Compound  Space group  System  experiment  Method  Remark  Result
silver gallium telluride  I-42d  -  -  PBEsol  doubtful: the gap is so narrow that the bands may be inverted  electron effective mass 0.03 m_0
Na13C4F12  P4/mmm  -  -  r2SCAN  -  calculated density 2.36 g/cm^3; E_hull (compound itself excluded from the hull) 129 meV/atom; cohesion energy 4.21 eV atom⁻¹
half-Heusler YNiSb  -  under biaxial strain of +3.6% in the (001) plane  -  PBEsol  -  lowest Γ-point phonon frequency excluding acoustic modes (imaginary reported as negative) 144.6 1/cm
TiNbN2  P-6m2  -  -  PBEsol  without LO-TO splitting  top zone-centre optical mode 634 1/cm
TaMoC2  Imm2  -  -  PBEsol  -  cell parameter a 2.944 Å; unit cell dimension b 5.692 Å; lattice parameter c 5.131 Å; calculated density 11.62 g/cm^3; average nearest-neighbor distance 2.186 Å; shortest interatomic distance d_min 2.184 Å
LiPaP2  P21/c  -  -  r2SCAN+rVV10  -  frequency of the lowest Γ-point optical mode 77 1/cm; highest Γ-point phonon frequency including LO–TO splitting 500 1/cm
quaternary Heusler MnFeCoSi  -  -  -  r2SCAN, quasi-harmonic to first order  -  direction-averaged linear expansion coefficient α_L(300 K) computed with the r2SCAN functional 8.9 ppm/K; r²SCAN mean coefficient of linear thermal expansion (CLTE) between 300 and 1000 K 10.0 ppm/K; r2SCAN Grüneisen parameter γ at 300 K 1.81; thermal pressure coefficient αK_T at 300 K calculated with r²SCAN 6.16 MPa/K
Ti6CuAgN2  Pmmn  -  -  r2SCAN  -  calculated density 5.92 g/cm^3; E_hull (compound itself excluded from the hull) 30 meV/atom; cohesion energy 5.33 eV atom⁻¹; DOS at the Fermi level 0.76 per eV per atom
CaTh2Bi4Te  I4/mmm  -  -  the learned potential PET-MAD, at its own relaxed structure and not DFT's  -  V_0 (MLIP-relaxed structure) 32.39 Å³ per atom; E_f (MLIP energies, MLIP-relaxed geometries) -0.886 eV atom⁻¹; ML-potential decomposition energy (negative if stable, all structures relaxed with the same potential) 72 meV/atom
Gd3Mg5Tl4  P2/m  -  -  r2SCAN  -  max. atomic moment 7.29 Bohr magnetons; magnetic polarization J 0.00 T; absolute value of the spin polarization at E_F 0.0 %; energy change from FM to the most stable non-FM ordering -30.5 meV per magnetic atom
Lu2MgPo4  P2/m  -  -  r2SCAN+rVV10  -  magnetic moment 0.0 Bohr magnetons per atom
Ba3BPO3  P6_3/mmc  -  -  PBEsol  -  low-frequency dielectric constant 16
PtCu2  P-3m1  -  -  LDA  -  calculated band-gap energy 0.0 eV
ScAuGe  P6_3mc  at 10 GPa  ScAuGe (P63mc) at ambient pressure: volume 18.34 Å³/atom (diffraction)  r2SCAN  -  atomic volume 17 Å³ per atom
AlGaN2  I-42d  -  -  LDA  -  atomic volume 11 Å³ per atom
SiBr2Cl  C2/m  -  -  r2SCAN+D4  -  atomic volume 33 Å³ per atom
KCu2F7  Immm  -  -  r2SCAN  -  E_form -2.0 eV atom⁻¹
Cs2HgSnTe4  I-42m  -  -  DD-RSH-CAM with spin-orbit coupling  -  calculated band-gap energy 1.4 eV
Pt7Sb  Fm-3m  -  -  r2SCAN  -  E_form -0.1 eV atom⁻¹
NaInS2  Pna2_1  -  NaInS2 (R-3m): volume 20.76 Å³/atom (diffraction)  r2SCAN  -  atomic volume 27 Å³ per atom
NaIn2Sn  P4/mmm  -  -  r2SCAN, from the Fermi surface  -  ⟨ħω_p⟩ 7.89 eV
CaCuSi  Imm2  -  -  r2SCAN  -  calculated density 4.00 g/cm^3; E_hull (compound itself excluded from the hull) 10 meV/atom; cohesion energy 3.97 eV atom⁻¹; DOS at the Fermi level 0.31 per eV per atom
AlNbC  R3m  -  -  r2SCAN  -  E_form -0.3 eV atom⁻¹
HfNi4Sn  F-43m  -  -  r2SCAN  the magnetic order is undecided  max. atomic moment 0.15 Bohr magnetons; magnetic polarization J 0.06 T; absolute value of the spin polarization at E_F 28 %; energy change from FM to the most stable non-FM ordering 2 meV per magnetic atom